Computed values

TeSe$_{2}$ (C2/m) by r2SCAN+rVV10 → volume per atom 28 Å³ per atom
Sr2FeIr2 (Immm) by r2SCAN → volume per atom 22 Å³ per atom
ordered CsBa$_{0.25}$Sr$_{0.75}$Bi (I$\bar{4}$2m), +1.6% biaxial strain parallel to (001) by PET-OMat-S (machine-learned potential) → volume per atom 54 Å³ per atom
platinum (Fm$\bar{3}$m), -1.2% strain applied along the [001] axis by PBEsol → volume per atom 15 Å³ per atom; vs lab value: unstrained Pt (Fm-3m): volume = 15.08 Å³/atom (diffraction)
Li2TaO3 (Fddd) by r2SCAN → volume per atom 10 Å³ per atom
C$_{18}$H$_{15}$N$_{3}$O (P$\bar{1}$) by r2SCAN+rVV10 → volume per atom 9 Å³ per atom
Hf3Se2Te4 (P-3m1) by optB88-vdW → volume per atom 29 Å³ per atom
ordered Ba$_{0.5}$Ca$_{2.5}$As$_{2}$ (C2/m) by r2SCAN+rVV10 → volume per atom 31 Å³ per atom
Au2In3Sb (P-4m2) by PET-OMat-S (machine-learned potential) → volume per atom 25 Å³ per atom
La$_{2}$Rh$_{4}$NiPdB$_{2}$ (I4/mmm), +1.5% strain applied along the [001] axis by r2SCAN → volume per atom 15 Å³ per atom
Sc$_{2}$Ni$_{3}$ (Cmce) by r2SCAN+rVV10 → volume per atom 15 Å³ per atom
InBiO$_{4}$ (Cmmm), +1.5% biaxial strain parallel to (001) by HSE06 → volume per atom 13 Å³ per atom